Q: What does SevenNet-0 (machine-learned potential) give for trigonal AgAuCoSn2 (space group P3m1) (remark: doubtful: it relaxed to a cell whose proportions differ from the given one's by over 8%)?
A: The elastic constant C11 is 76.35 GPa, the elastic constant C12 is 124.1 GPa, the elastic constant C13 is 76.68 GPa, the elastic constant C33 is 89.51 GPa and the elastic constant C44 is 18.63 GPa.

Q: What does HSE06 with spin–orbit coupling give for orthorhombic AsCdSbSn (space group I2_12_12_1)?
A: The undoped conductivity over relaxation time (300 K) is 0.35 ×10¹⁸ per Ω m s, the undoped conductivity over relaxation time (600 K) is 0.98 ×10¹⁸ per Ω m s and the undoped conductivity over relaxation time (900 K) is 1.9 ×10¹⁸ per Ω m s.

Task: estimate the r2SCAN meta-GGA result for rhombohedral CaO3Zr (space group R3c).
Answer: formation energy -3.6 eV per atom
When CaO3Zr (Pnma) is measured, the formation enthalpy is -1767 kJ/mol, or -3.662 eV/atom (298 K, Kubaschewski's thermochemical tables).

Q: What does r2SCAN meta-GGA give for orthorhombic Au2Ga3La3 (space group Cmcm)?
A: The states at the Fermi level is 0.74 per eV per atom.

Task: estimate the r2SCAN+rVV10 result for orthorhombic AsBa2CuP (space group Cmc2_1).
Answer: resistivity times mean free path along worst axis 222 ×10⁻¹⁶ Ω m²

Q: What does r2SCAN+rVV10 with HSE06 band edges give for tetragonal Ga2AsP(100) [zincblende (110)] grown on trigonal SrMg2Bi2(10-11)?
A: The valence offset (film less substrate) is -0.93 eV and the conduction offset (film less substrate) is 0.27 eV.

Task: estimate the r2SCAN+U result for PmMo3(BO3)4 (space group R32).
Answer: formation energy -2.6 eV per atom

Task: estimate the mTASK result for monoclinic Al3As3Ga5P5 (space group Pm).
Answer: calculated smallest direct gap 1.399 eV

Q: What does r2SCAN meta-GGA give for Sr3Ca5 (space group R-3m)?
A: The magnetic moment is 0.1 μB per atom.

Q: What does r2SCAN meta-GGA give for Mg2PtAu (space group P4/mmm)?
A: The shear modulus is 31.0 GPa, the Young's modulus is 84.9 GPa, the Poisson ratio is 0.37, the density is 11.1 g/cm³, the hydrostatic bulk modulus is 110 GPa and the universal anisotropy index is 6.7.

Task: estimate the r2SCAN meta-GGA result for monoclinic Hf2Mn (space group C2/m) (lattice fixed to that of Hf2Mo).
Answer: magnetic moment 1.0 μB per atom

Task: estimate the EAM (force field) result for orthorhombic CoNi5 (space group Amm2).
Answer: volume 11 Å³ per atom